Simulation summary

r²SCAN predicts that NiFe2Mn in I4/mmm, tetragonal ((001) plane strained biaxially by +2%) (remark: doubtful: it relaxed to a cell whose proportions differ from the given one's by over 8%) has a volume per atom of 12 A^3/atom.
PET-MAD-S 1.6 (machine-learned potential) predicts that Li2PtAl in F-43m has a volume per atom of 14 A^3/atom. When it is measured, the volume is 13.47 Å³/atom (diffraction).
r²SCAN predicts that HfCdN2 in I4_1/amd, tetragonal has a volume per atom of 13 A^3/atom.
TM gives Al5IrTi2 in C222, orthorhombic a volume per atom of 15 A^3/atom.